Calculations on orthorhombic samarium monoaluminate (pH: 7) with a Pourbaix diagram (r2SCAN, with tabulated energies of ions and oxides) yield a Gibbs free energy relative to the stable Pourbaix phases at 1.23 V and pH 7 of 0.06 eV per atom and a mole fraction of constituent elements other than O and H leached or evolved as gas at 1.23 V, pH 7 of 50 %.